Simulation summary

[GGA-PBEsol] TeO2 in Fdd2, +4.5% shear strain between [100] and [010] (remark: doubtful: it relaxed to a cell whose proportions differ from the given one's by over 8%; without LO-TO splitting): highest zone-center phonon frequency = 706 cm⁻¹ [lab value: TeO2 (P41212): highest zone-centre phonon = 786 cm⁻¹ (at 85 K, by Raman scattering, on a single crystal)]
[r²SCAN] Cu2MgSiTeSe3 in Cm: electron density of states mass = 0.17 m_e, effective density of conduction states at 300 K = 1.8e+18 per cm³, distance to the next conduction band = 0.66 eV, hole mass = 0.72 m_e, hole density of states mass = 1.1 m_e, effective density of valence states at 300 K = 3e+19 per cm³
[HSE] NbWS5 in No. 11: density of states within about 0.4 eV of the Fermi level = 0.091 states/eV per atom
[HSE06+D3] dry ice (CO2), under 8 GPa pressure: calculated band gap = 9.21 eV
[r²SCAN] Ag2CoV2Se6 in No. 12: electrons per atom (filled shells, Ag 4d) = 9.8, band centre from the Fermi level (filled shells, Ag 4d) = -4.03 eV, electrons per atom (filled shells, Co 3d) = 7.7, band centre from the Fermi level (filled shells, Co 3d) = -1.88 eV, electrons per atom (filled shells, V 3d) = 3.7, band centre from the Fermi level (filled shells, V 3d) = -2.07 eV
[r²SCAN] Er2Au2Sn in No. 136 (remark: metallic, and in good metals electrons carry most of the heat): bulk over shear modulus = 2.27, longitudinal sound speed = 3.43 km/s, transverse sound speed = 1.81 km/s, mean sound speed = 2.02 km/s, Debye temperature = 213 K, minimum lattice thermal conductivity = 0.49 W/(m K)
[r²SCAN] Fe2Pd8Ge in C2/m: field gradient Vzz (Fe) = -1.89 ×10²¹ V/m², field gradient's asymmetry (Fe) = 0.06, field gradient Vzz (Ge) = -5.80 ×10²¹ V/m², field gradient's asymmetry (Ge) = 0.67, quadrupole coupling size (Ge) = 27.5 MHz, highest NQR line (Ge) = 4.41 MHz
[r2SCAN+rVV10] Pm-3m TiRu(110) on P-6m2 NbN(10-10): work of separation = 3.81 J/m², shortest distance across = 1.94 Å, contact potential = -0.93 eV
[BEEF-vdW] Pd5CdSb in No. 123: density of states within about 0.2 eV of the Fermi level = 0.342 states/eV per atom
[r2SCAN+rVV10] Mg3MnSe4 in No. 31: rms displacement at 298 K (Se, a) = 0.117 Å, rms displacement at 298 K (Se, b) = 0.117 Å, rms displacement at 298 K (Se, c) = 0.120 Å
[r²SCAN] Pd5GaAs in No. 123: nearest neighbours (Pd–As) = 2.50 Å, nearest neighbours (Pd–Ga) = 2.76 Å, nearest neighbours (Pd–Pd) = 2.76 Å
[PBEsol+D3(BJ)] hcp Au in No. 194, (11-20) facet, 8.6-Å-thick slab (remark: doubtful: the k-mesh, or the interpolation on it, may be too coarse): work function = 5.10 eV [lab value: Au (phase not stated): work function = 4.89 eV (average of reported values)]
[HSE] ZrSn2Cl8 in No. 12: calculated least direct gap = 3.42 eV, calculated band gap with spin-orbit coupling = 3.24 eV, calculated least direct gap with spin-orbit coupling = 3.41 eV
[r²SCAN] HfCuSi in No. 62, (0 1 3) facet: work function = 4.20 eV
[CCSD(T) embedded in RPA+] β-Si3N4, diffusion of interstitial Cr, singly positive, unpaired electrons: 5 (remark: The program warned of embedding_open_shell_cut; this method missed its lab check): migration barrier (along [0 0 1]) = 0.07 eV
[mBJ] ordered TiSi0.5Ge0.5O4 in No. 51: hole mass (harmonic mean over directions) = 2.070 m_e
[r²SCAN] ScMgZn4 in No. 216: electrons per atom (filled shells, Sc 3d) = 2.3, band centre from the Fermi level (filled shells, Sc 3d) = -1.73 eV, electrons per atom (filled shells, Zn 3d) = 10, band centre from the Fermi level (filled shells, Zn 3d) = -7.75 eV
[r2SCAN+U] Cs3Ca2PuCl9 in No. 164: magnetisation = 0.14 T
[r²SCAN] Mn2Fe(CN)6 in P-31m, at 300 K: frequency below which heat is carried in 100 nm grains (50%) = 71 cm-1, frequency below which heat is carried in 100 nm grains (90%) = 160 cm-1
[MS2] Fe2Si3 in No. 164, neutral Si-on-Fe antisite (SiFe), Si-rich limit, 30-atom supercell (remark: doubtful: it includes the strain energy of another functional's geometry): formation energy = 0.91 eV
[r²SCAN] CuAm3GeS7 in P63: states at the Fermi level = 0.42 per eV per atom
[r²SCAN] double perovskite Ba2MnWO6 in No. 225: density = 7.33 g/cm³, energy above competing phases = -51 meV/atom, cohesive energy = 6.03 eV/atom
[r²SCAN] ordered Si0.5Ge0.5 in No. 166: volume = 21.4 Å³ per atom
[r2SCAN+rVV10] amorphous Hf0.72Sr0.28OxNy (N/(N+O) = 0.18) (remark: a learned potential made the glass; this method failed its lab check; its conductivities tend to be low): Allen-Feldman thermal conductivity (600 K) = 0.815 W/(m K)
[optB88-vdW] V6AlSn in No. 200, neutral Sn vacancy (Vac_Sn), 32-atom supercell (remark: doubtful: the average over energy may be far from the value at the Fermi level itself, and can even change the other way): density of states within about 0.4 eV of the Fermi level = 1.552 states/eV per atom
[r²SCAN] Ca3PtCu in No. 59 (remark: metallic, and in good metals electrons carry most of the heat): bulk over shear modulus = 3.37, longitudinal sound speed = 3.25 km/s, transverse sound speed = 1.50 km/s, mean sound speed = 1.69 km/s, Debye temperature = 170 K, minimum lattice thermal conductivity = 0.40 W/(m K)
[r²SCAN] Li2PtO3 in C2/m, at 5 GPa: lowest optical phonon at the zone centre (negative if imaginary) = 160.9 cm⁻¹, mean electronic relative permittivity = 5.066, long-wavelength refractive index (mean over directions) = 2.251
[r²SCAN] ErNi2Si2 in No. 139: resistivity times mean free path along worst axis = 11.6 ×10⁻¹⁶ Ω m²
[r2SCAN+rVV10] MgHg2Te3 in No. 36: field gradient Vzz (Mg) = -0.084 ×10²¹ V/m², field gradient's asymmetry (Mg) = 0.71, quadrupole coupling size (Mg) = 0.404 MHz, highest NQR line (Mg) = 0.112 MHz
[rev-vdW-DF2] TiS2 in No. 194: volume = 19.1 Å³ per atom [lab value: TiS2 (C2/m): volume = 39.12 Å³/atom (diffraction)]
[r2SCAN+U] Cs2VH4F10 in No. 14: volume = 14.8 Å³ per atom
[r2SCAN shifted to the HSE06 gap] Mg2TaPd3Sb3 in No. 9: refractive index at 589 nm (nearly perpendicular to the bc plane) = 4.20, refractive index at 589 nm (at 5° from c) = 4.30, refractive index at 589 nm (along b) = 4.55